Compound  Symmetry  System  experiment  Functional  Remark  Result
antifluorite Mg$_2$Si  -  -  highest zone-centre phonon 266.9 cm⁻¹ (300 K, infrared-active TO mode)  SevenNet-l3i5 (machine-learned potential)  without LO-TO splitting  ω$_{max}$(Γ) 197 cm-1
CuPt-ordered Ga$_2$PAs(11-20) surface  -  7.8 Å film  -  r2SCAN  doubtful: it includes the strain energy of another functional's geometry  surface energy σ 0.8 J m-2
cubic SrCl$_2$  -  -4.5% uniaxial strain along [111]  unstrained SrCl2 (Fm-3m): volume 28.30 Å³/atom (diffraction)  PBE+D3  -  volume 28 Å^3/atom
HfTiO4  P2/c  temperature: 300  -  r2SCAN  -  highest principal lattice thermal conductivity (LTC) at room temperature from an r2SCAN phonon BTE calculation 5.99 W m-1 K-1; Tr(κ$_L$)/3 of the isotopically pure material at room temperature (BTE, r2SCAN functional) 4.77 W m-1 K-1; four-phonon (4ph) share of scattering among the phonons responsible for heat transport at room temperature from the Peierls–Boltzmann equation in r2SCAN 4 %; phonon MFP at 50% of cumulative κ$_L$ at room temperature from the Boltzmann transport equation with r2SCAN 8.4 nm
GaTi$_2$  P6$_3$/mmc  -4.5% biaxial strain in the (0001) plane  -  PBEsol  -  calculated band gap E$_g$ 0.0 eV
BaNdGaO4  P212121  -  -  r2SCAN  -  ε$_{inf}$ 4.06; wavenumber of the lowest optical phonon at the Γ point 65 cm-1; highest zone-centre vibrational frequency including the LO shift 709 cm-1; average frequency of the IR-active modes 155 cm-1
Cd$_2$Y  Cmmm  -  -  r2SCAN  -  calculated band gap E$_g$ 0.0 eV
half-Heusler BiCoZr  -  -  -  r2SCAN  -  compression modulus 131 GPa
NbHfC$_2$  I4$_1$/amd  -  -  PBEsol  -  wavenumber of the lowest-lying optical phonon at the Brillouin zone centre (negative if imaginary) 173.7 cm-1; ab-plane electron-phonon resistivity at room temperature 18.39 uOhm cm; phonon contribution to the c-axis resistivity at room temperature 31.40 uOhm cm; e-ph coupling constant 0.522; electronic mean free path at room temperature 6.051 nm
MgTiSeCl3  P21/m  -  -  r2SCAN+U+rVV10  -  E$_f$ -1.8 eV per atom
1T-SnSSe  -  freestanding sheet, 1 layer  -  PBE+D3(BJ)  -  cleavage energy 0.3 J m-2
CdHg$_2$Tl$_2$Te$_4$  Cc  -  -  PBEsol  -  calculated direct gap E$_g$^dir 0.38 eV
V$_2$Cs$_3$O$_5$F$_4$  P-1  -  -  HSE06  -  calculated direct gap E$_g$^dir 4.02 eV
Ta5Ga3C  P63/mcm  -  -  PBE  -  E$_f$ -0.4 eV per atom
Be$_2$Pt$_2$Si  P3m1  -  -  phonons alone in r2SCAN, at 300 K  -  r2SCAN electron mean free path at room temperature 7.7 nm
PtCuAl2  P2/m  -  -  PBE  -  volume 14 Å^3/atom
Cs3VSe4  P21/m  -  -  PBE  -  magnetization M 0.0 Bohr magnetons per atom
W$_2$Tl$_3$Br$_9$  Cm  -  -  r2SCAN+rVV10  -  crystallographic density D$_x$ 6.84 g/cc; ΔE vs. competing phases 31 meV atom⁻¹; cohesion energy 3.37 eV per atom
TlCsPo$_2$  I4/mcm  -  -  r2SCAN+rVV10  -  volume 42 Å^3/atom
SrTh$_2$O$_6$  P6$_3$/mmc  -  -  r2SCAN  -  ε(0) 18
Bi$_3$Ag$_4$Mg$_4$Sb  P-43m  -  -  PET-OMAD-S (machine-learned potential)  -  polycrystalline transverse sound velocity 1.399 km s⁻¹; Θ$_D$ (elastic) 163.3 K
AlCu$_2$Ru  Fm-3m  on the lattice of ZrCu2Al  -  PBEsol  -  density of states N(E) averaged over approximately E$_F$ ± 0.2 eV 0.719 states/eV per atom; mean magnitude of the group velocity on the Fermi surface 3.343 10⁵ m/s; Drude plasma energy ħω_p averaged over directions 4.290 eV; direction-averaged resistivity scaling figure of merit (ρ$_{0λ}$) 10.85 10⁻¹⁶ Ω m²
half-Heusler BiPdGd  -  -  Young's modulus 102 GPa (half-Heusler, polycrystal, spark plasma sintered, PEM)  r2SCAN  -  G-modulus 40 GPa; Young's modulus of elasticity 104 GPa
rhombohedral WLaN$_3$  -  -  -  PBE  -  compression modulus 169 GPa